Formula, Symmetry, Case, Theory, Remark, Result, observed
TlNO2, #152, ε_biax = +2.4% in the (0001) plane, HSE, -, "theoretical smallest direct gap 3.390 eV; energy relative to the unstrained cell 1.039 meV/atom; mean in-plane stress, positive in tension 0.634 GPa", -
antifluorite Mg2Si, -, +2.4% axial strain in the [001] direction, GGA-PBEsol, doubtful: the gap is so narrow that the bands may be crossed or inverted, theoretical smallest direct gap 1.743 eV, "unstrained Mg2Si (Fm-3m): smallest direct gap 2.17 eV (roughly, at 77 K, by reflectivity)"
Rb2SeCl4I2, #87, -, r²SCAN+D4, -, theoretical smallest direct gap 2.023 eV, -
TiCaLi2O4, #121, -, HSE, -, theoretical smallest direct gap 6.371 eV; hole mass (harmonic mean over directions) 3.279 m_e, -
Cs2NaScH6, Fm-3m, -, DD-RSH-CAM, -, theoretical smallest direct gap 5.970 eV, -
In7AlP8, F-43m, -, HSE, -, theoretical smallest direct gap 1.712 eV; hole mass (harmonic mean over directions) 0.219 m_e, -
BeSr2P2(100) surface, #36, 3.9 Å thin film, GGA-PBEsol, -, theoretical smallest direct gap 1.467 eV, -
Te, #15, -, HSE06+D3(BJ), -, theoretical smallest direct gap 0.650 eV, Te (P3121): band gap 0.34 eV (crystalline Te)
TiCaO3, #74, -, r²SCAN50+SOC, -, theoretical smallest direct gap 7.260 eV, "TiCaO3 (orthorhombic perovskite, Pnma): smallest direct gap 3.5 eV (Gamma-Gamma, approximate)"
wolframite-type TaGaO4, -, "+2% biaxial strain parallel to (010), zero out-of-plane strain", DD-RSH-CAM, -, theoretical smallest direct gap 6.431 eV, -
TlBaSb, #186, -, HISS+SOC, -, theoretical smallest direct gap 0.906 eV, -
ScSiGeTaO8, I-4m2, +0.8% biaxial strain in the (001) plane, B3LYP, -, theoretical smallest direct gap 5.998 eV, -
Mg3CaO4, #65, -, GGA-PBEsol, -, theoretical smallest direct gap 4.030 eV, -
ZrCu3LiTe4, #215, -, r²SCAN, -, theoretical smallest direct gap 1.984 eV, -
antifluorite Mg2Ge, Fm-3m, -1% uniaxial strain along [001], MN12-SX, -, theoretical smallest direct gap 1.176 eV; median energy of the optical transitions 2.735 eV, "unstrained Mg2Ge (antifluorite, Fm-3m): smallest direct gap 1.64 eV (E0 transition at k = 0, tentative assignment, electroreflectance)"
Al2SiSe, I-42d, on the lattice of Al2SiTe, DD-RSH-CAM, -, theoretical smallest direct gap 1.830 eV, -